Computed values

compound, symmetry, case, functional, remark, result, lab value
GaCu2Pr, Fm-3m, -, r²SCAN, 4f levels left out, computed band gap 0.00 eV, -
Sr3BO3As, P63/mmc, -, PBE, -, magnetic moment 0.00 μB/atom, -
MgAgAs-type SnAuSc, -, -, HSE06, -, computed band gap 0.32 eV, -
V2SrBa2O8, R-3m, -, PBE, -, density 4.78 g/cm³; energy above competing phases 13 meV/atom; cohesive energy 6.04 eV/atom, -
Pt3NiGe2Si2, Pm, -2.4% biaxial strain in the (001) plane, PET-OMat-S (machine-learned potential), -, "energy relative to the unstrained cell 12.90 meV/atom; mean in-plane stress, positive in tension -5.651 GPa", -
NbIr2BiS8, Pmn21, "2D slab, 1-layer slab", r2SCAN+D3(BJ), -, cleavage energy 0.37 J/m2, -
Al2BP3, I-4m2, +1% uniaxial strain along [100], HSE06, -, computed band gap 1.53 eV, -
Cs3BN2, Immm, -, r2SCAN+rVV10, -, computed least direct gap 1.47 eV, -
hcp Ru, P63/mmc, -2.4% biaxial strain in the (10-10) plane, PBE, -, computed band gap 0.00 eV, "unstrained Ru (P63/mmc): band gap 0 eV (a metal, no gap)"
PdCa2H4, I4/mmm, -, r2SCAN+rVV10, -, "root-mean-square Fermi velocity 8.52 10⁵ m/s; lowest plasma frequency of any direction 3.20 eV; resistivity times mean free path 21.6 10⁻¹⁶ Ω m²; resistivity times mean free path, along the best axis 17.7 10⁻¹⁶ Ω m²; resistivity times mean free path, along the worst axis 37.9 10⁻¹⁶ Ω m²; highest plasma frequency of any direction 5.07 eV", -
AuIn2, Fm-3m, -, PBEsol, -, volume 23.2 Å³/atom, volume 22.91 Å³/atom (diffraction)
CsCl-type GaRh, -, -, PBE, -, magnetic moment 0.00 μB/atom, -
Mo2LuNaO8, P2, -, r²SCAN, -, density 5.81 g/cm³; cohesive energy 5.83 eV/atom, -
AlRu2Mo, P4/mmm, -, SevenNet-0 (machine-learned potential), -, lowest optical phonon at the zone centre (negative if imaginary) 87.30 cm⁻¹, -
antiperovskite Mn3PtN, Pm-3m, -, r²SCAN, -, volume 12.7 Å³/atom, volume 12.53 Å³/atom (diffraction)
Sr impurity in a 20 nm Ga17In19N36 layer, -, -, VASP (HSE06 on PBE+U geometries), -, level above the valence edge 0.8015 eV; barrier to electron capture 0.0414 eV; log10 of the SRH lifetime -9.50 s, -
Li2KSb, Fm-3m, -, PET-OMAD-S (machine-learned potential), -, lowest optical phonon at the zone centre (negative if imaginary) 121.4 cm⁻¹, -
Na2Sr2TeS4, C2/m, -, r²SCAN, -, "electronic permittivity 5.30; lowest optical vibration at Γ 67 cm⁻¹; highest vibration at Γ, with the longitudinal shift 297 cm⁻¹", -
Cs2Ba2Cr3F12, C2/m, -, PBE, -, density 4.46 g/cm³; energy above competing phases 150 meV/atom; cohesive energy 4.51 eV/atom, -
Al3PN2, P3m1, -, PBEsol, -, bulk modulus 129 GPa, -
Zn2Cu3S4, Pm, "element: Cu, temperature: 600, vacancies: 0", "PET-OMAD, by classical dynamics", -, "activation energy of Cu's diffusion in the perfect crystal, in dynamics under a universal potential 0.33 eV", -
ZrCuTlSe3, Cmcm, -, HSE06, -, magnetic moment 0.00 μB/atom, -
c-boron nitride, -, uniaxial [110] strain of -1.2%, non-SCC DFTB (tight binding), -, volume 6.3 Å³/atom, unstrained BN (F-43m): volume 5.91 Å³/atom (diffraction)
SmBiV2O8, I-4, -, HSE06, 4f levels left out, computed band gap 3.81 eV, -